Computed values

According to PBEsol+DMFT, Mo2GaC MAX phase (space group P63/mmc) has an electronic specific-heat coefficient γ of 6.036 mJ/(mol K²).
According to PBEsol+DMFT, trigonal NiCuSb2 (space group No. 164) (+1% biaxial strain parallel to (11-20)) has an electronic specific-heat coefficient γ of 3.932 mJ/(mol K²).
At the PBEsol+DMFT level, cubic Mo12Co3Ir (space group No. 202) shows an electronic specific-heat coefficient γ of 92.40 mJ/(mol K²).
At the DFT (r2SCAN) level, orthorhombic Y2PtAgGa4 (space group No. 38) shows a distance to the convex hull of 39 meV per atom, an E_coh per atom of 4.28 eV atom⁻¹, a DOS at EF of 0.26 per eV per atom, a band-structure Sommerfeld coefficient γ_band of 4.96 mJ/(mol K²), a density of 8.45 g/cm^3 and a formation energy with SOC of -0.755 eV atom⁻¹.
According to DFT (r2SCAN), monoclinic Au8Al2Bi (space group No. 12) has a distance to the convex hull of 52 meV per atom, an E_coh per atom of 3.49 eV atom⁻¹, a DOS at EF of 0.27 per eV per atom, a band-structure Sommerfeld coefficient γ_band of 6.9 mJ/(mol K²), a density of 15.02 g/cm^3 and a formation energy with SOC of -0.133 eV atom⁻¹.
At the PBEsol+DMFT level, 1T-TiTe2 (space group No. 164) (ε_[11-20] = +1%, uniaxial) shows an electronic specific-heat coefficient γ of 3.753 mJ/(mol K²).
At the DFT (r2SCAN) level, Ag4Au4Al (space group I4/mmm) shows a distance to the convex hull of 37 meV per atom, an E_coh per atom of 3.31 eV atom⁻¹, a DOS at EF of 0.27 per eV per atom, a band-structure Sommerfeld coefficient γ_band of 5.67 mJ/(mol K²), a density of 13.46 g/cm^3 and a formation energy with SOC of -0.119 eV atom⁻¹.
At the PBEsol+DMFT level, tetragonal Ta4Ni (space group No. 87) shows an electronic specific-heat coefficient γ of 14.640 mJ/(mol K²).
According to DFT (r2SCAN), hexagonal Y3Pd2In4 (space group No. 174) has a distance to the convex hull of 0.0 meV per atom, an E_coh per atom of 4.17 eV atom⁻¹, a DOS at EF of 0.37 per eV per atom, a band-structure Sommerfeld coefficient γ_band of 7.83 mJ/(mol K²) and a density of 7.58 g/cm^3.
According to DFT (r2SCAN), Au8Al3 alloyed with Pt at 13 of 32 Au positions (remark: it fails the test of stability) has a volume change relative to the constituent elements of -1.49 %, a formation enthalpy of -0.490 eV/atom and a reaction energy for formation from competing phases of 0.12 eV/atom.
At the r2SCAN+rVV10 level, RbInTe (space group Cmcm) shows a distance to the convex hull of 9 meV per atom, an E_coh per atom of 2.82 eV atom⁻¹, a DOS at EF of 0.03 per eV per atom, a band-structure Sommerfeld coefficient γ_band of 0.18 mJ/(mol K²), a density of 4.71 g/cm^3 and a formation energy with SOC of -0.820 eV atom⁻¹.
According to DFT (r2SCAN), Sr2MgNi4Sn3 (space group P-4m2) has a distance to the convex hull of 77 meV per atom, an E_coh per atom of 3.71 eV atom⁻¹, a DOS at EF of 0.65 per eV per atom, a band-structure Sommerfeld coefficient γ_band of 15.4 mJ/(mol K²), a density of 6.38 g/cm^3 and a formation energy with SOC of -0.345 eV atom⁻¹.
According to r2SCAN+U, trigonal Cu2InCrO4 (space group No. 164) has a heat capacity Cv at 50 K of 32.8 J/(mol K), a heat capacity Cv at 100 K of 68.8 J/(mol K), a heat capacity Cv at 200 K of 124.0 J/(mol K), a heat capacity Cv at 298 K of 155.2 J/(mol K), a heat capacity Cv at 600 K of 185.6 J/(mol K) and a heat capacity Cv at 1000 K of 194.4 J/(mol K).
At the PBEsol+DMFT level, orthorhombic Mo2SiGe3 (space group No. 38) shows an electronic specific-heat coefficient γ of 1.530 mJ/(mol K²).
According to r2SCAN+rVV10, orthorhombic BaTb2S4 (space group No. 62) has a vib. entropy (50 K) of 27.3 J/(mol K), a vib. entropy (100 K) of 81.2 J/(mol K), a vib. entropy (200 K) of 172.9 J/(mol K), a vib. entropy (298 K) of 235.9 J/(mol K), a vib. entropy (600 K) of 353.5 J/(mol K) and a vib. entropy (1000 K) of 441.7 J/(mol K).
At the PBEsol+DMFT level, tetragonal TiZr2 (space group No. 139) (constrained to the HfZr2 lattice) shows an electronic specific-heat coefficient γ of 17.091 mJ/(mol K²).
At the DFT (r2SCAN) level, GdV6Sn6 (space group P6/mmm) shows a vib. entropy (50 K) of 39 J/(mol K), a vib. entropy (100 K) of 143 J/(mol K), a vib. entropy (200 K) of 317 J/(mol K), a vib. entropy (298 K) of 436 J/(mol K), a vib. entropy (600 K) of 655 J/(mol K) and a vib. entropy (1000 K) of 820 J/(mol K).
According to r2SCAN, harmonic, rhombohedral Pd3Te2 (space group No. 155) has an ω_upper/ω_lower of the lowest phonon gap (r2SCAN, 1 if none) of 1, a r2SCAN ZPE of 23.8 meV per atom and a S_vib(298 K, r2SCAN) of 197.0 J/(mol K).
At the DFT (r2SCAN) level, monoclinic La6RuIrAu2 (space group No. 14) shows a distance to the convex hull of 29 meV per atom, an E_coh per atom of 5.03 eV atom⁻¹, a DOS at EF of 0.80 per eV per atom, a band-structure Sommerfeld coefficient γ_band of 18.9 mJ/(mol K²), a density of 8.26 g/cm^3 and a formation energy with SOC of -0.643 eV atom⁻¹.
At the DFT (r2SCAN) level, tetragonal CoRh3Ir12 (space group No. 123) shows a distance to the convex hull of 19 meV per atom, an E_coh per atom of 6.66 eV atom⁻¹, a DOS at EF of 0.89 per eV per atom, a band-structure Sommerfeld coefficient γ_band of 33.6 mJ/(mol K²), a density of 19.91 g/cm^3 and a formation energy with SOC of -0.012 eV atom⁻¹.
According to DFT (r2SCAN), Ba5AgAu4 (space group P4/mmm) has a distance to the convex hull of 30 meV per atom, an E_coh per atom of 3.33 eV atom⁻¹, a DOS at EF of 0.87 per eV per atom, a band-structure Sommerfeld coefficient γ_band of 20.5 mJ/(mol K²), a density of 8.21 g/cm^3 and a formation energy with SOC of -0.644 eV atom⁻¹.
At the r2SCAN+U level, cubic YbCu3Fe4O12 (space group No. 204) shows a distance to the convex hull of 35 meV per atom, a DOS at EF of 0.21 per eV per atom, a band-structure Sommerfeld coefficient γ_band of 10.2 mJ/(mol K²), a density of 6.50 g/cm^3 and a formation energy with SOC of -1.549 eV atom⁻¹.
According to PBEsol+DMFT, orthorhombic RuCo2GeSi2 (space group No. 38) (ε_[001] = +1%, uniaxial) has an electronic specific-heat coefficient γ of 18.606 mJ/(mol K²).
According to PBEsol+DMFT, a film, in (0001) orientation, of Rh2Co (~13 Å thick ({111} of the parent cubic lattice), outermost Rh replaced by Ru) has an electronic specific-heat coefficient γ of 24.378 mJ/(mol K²).
According to r2SCAN+rVV10, HfZrCCl2 (space group P3m1) has a distance to the convex hull of 0.0 meV per atom, an E_coh per atom of 6.36 eV atom⁻¹, a DOS at EF of 0.26 per eV per atom, a band-structure Sommerfeld coefficient γ_band of 3.00 mJ/(mol K²), a density of 6.50 g/cm^3 and a formation energy with SOC of -1.760 eV atom⁻¹.
At the DFT (r2SCAN) level, Zr5Ge3P (space group P63/mcm) shows a distance to the convex hull of 0.0 meV per atom, an E_coh per atom of 5.89 eV atom⁻¹, a DOS at EF of 0.38 per eV per atom, a band-structure Sommerfeld coefficient γ_band of 8.01 mJ/(mol K²) and a density of 6.93 g/cm^3.
At the DFT (r2SCAN) level, rhombohedral LaNiRh4Sn2 (space group No. 166) shows a distance to the convex hull of 64 meV per atom, an E_coh per atom of 5.12 eV atom⁻¹, a DOS at EF of 0.65 per eV per atom, a band-structure Sommerfeld coefficient γ_band of 12.16 mJ/(mol K²), a density of 9.86 g/cm^3 and a formation energy with SOC of -0.506 eV atom⁻¹.
According to DFT (r2SCAN), monoclinic SnSi2O6 (space group No. 15) has a heat capacity Cv at 50 K of 16.2 J/(mol K), a heat capacity Cv at 100 K of 50.4 J/(mol K), a heat capacity Cv at 200 K of 106.2 J/(mol K), a heat capacity Cv at 298 K of 143.1 J/(mol K), a heat capacity Cv at 600 K of 193.5 J/(mol K) and a heat capacity Cv at 1000 K of 211.5 J/(mol K).
According to PBEsol+DMFT, CuAl2-type FeGe2 (ε_[001] = +0.75%, uniaxial) has an electronic specific-heat coefficient γ of 31.53 mJ/(mol K²).
According to r2SCAN+rVV10, monoclinic Tl2U2TiSe6 (space group No. 12) has a distance to the convex hull of 51 meV per atom, an E_coh per atom of 4.65 eV atom⁻¹, a DOS at EF of 0.28 per eV per atom, a band-structure Sommerfeld coefficient γ_band of 7.4 mJ/(mol K²), a density of 7.21 g/cm^3 and a formation energy with SOC of -1.175 eV atom⁻¹.
At the r2SCAN+rVV10 level, amorphous As17Ge10Se73 (remark: a learned potential made the glass) shows a vibrational contribution to the entropy at 300 K of 5.08 k_B per atom and a vibrational zero-point energy of 26.5 meV per atom.
At the DFT (r2SCAN) level, IrSi (space group P21/c) shows a distance to the convex hull of 56 meV per atom, an E_coh per atom of 6.57 eV atom⁻¹, a DOS at EF of 0.08 per eV per atom, a band-structure Sommerfeld coefficient γ_band of 0.36 mJ/(mol K²), a density of 13.26 g/cm^3 and a formation energy with SOC of -0.643 eV atom⁻¹. As measured, IrSi (MnP type, Pnma) has a density of 13.067 g/cm³ (X-ray density). As measured, IrSi (Pnma) has a formation enthalpy of -129 kJ/mol.